Computed values

Compound	Space group	Case	Method	Result	expt.
(0001) BaTa2V2O11 surface	R-3m, rhombohedral	a half-occupied layer of Ba termination above O, from the bulk band edges	r2SCAN	conduction band minimum below the vacuum level 2.57 eV	-
rock-salt dysprosium monoselenide	-	-	r2SCAN	reflectivity difference ΔR between polarisations at λ = 555 nm 0 points	-
Li2LaGdF8	I-4, tetragonal	-	r2SCAN	calculated smallest valence-to-conduction band separation at the same k-point 6.87 eV	-
MnNiRhGa	F-43m, cubic	-	r2SCAN with spin–orbit coupling	spin magnetisation 1.11 T	-
monoclinic copper germanium sulfide	-	-	HSE06+D3	θD 357 K	Debye temperature 252 K
carbon ditelluride	P63/mmc, hexagonal	-	rev-vdW-DF2	electronic density of states near the Fermi level (within about 0.2 eV) 0.528 states/eV per atom	-
MgPd3Al9	C2/m, monoclinic	-	r2SCAN	average Bader volume per Mg atom 6.9 Å^3; average Bader volume per Pd atom 27.4 Å^3; average Bader volume per Al atom 13.3 Å^3	-
Sr6Ta2O11	P1, triclinic	-	r2SCAN	static dielectric constant ε0 15.0	Sr6Ta2O11 (phase not stated): static permittivity 14.3
orthorhombic perovskite SrTcO3	Pnma, orthorhombic	-	r2SCAN	maximum local magnetic moment 1.49 μB; μ0M 0.00 T; energy gain of the FM state over the most stable alternative spin configuration -349 meV per magnetic atom	ordered moment 2.13 μB (for Tc, at a low temperature)
Fr2MgTe2	Ibam, orthorhombic	-	PBEsol	conduction-band effective mass 0.20 mₑ	-
AuSnAs	P3m1, trigonal	-	PBEsol	electronic density of states near the Fermi level (within about 0.2 eV) 0.458 states/eV per atom; polycrystalline shear modulus in the Voigt-Reuss-Hill approximation 24.39 GPa; Hill Young's modulus EH 66.57 GPa; C11 105.2 GPa; C12 57.33 GPa; C13 77.90 GPa	-
Ge3C	R-3m	-	r2SCAN	lowest zone-center optical phonon frequency (negative if imaginary) 56.23 cm-1	-
Ca3Pd2Pt7	R-3m	-	r2SCAN	density of states at the Fermi energy 0.50 per eV per atom	-
double perovskite Ba2MgTeO6	-	-	r2SCAN	static dielectric constant ε0 14.3	-
MoNiGe	Pnma, orthorhombic	-	r2SCAN	ΔEf -0.19 eV/atom	-
NbMn4Ga	F-43m, cubic	-	r2SCAN	d(log moment)/d(log volume) 2.24; bulk modulus under hydrostatic loading 114 GPa	-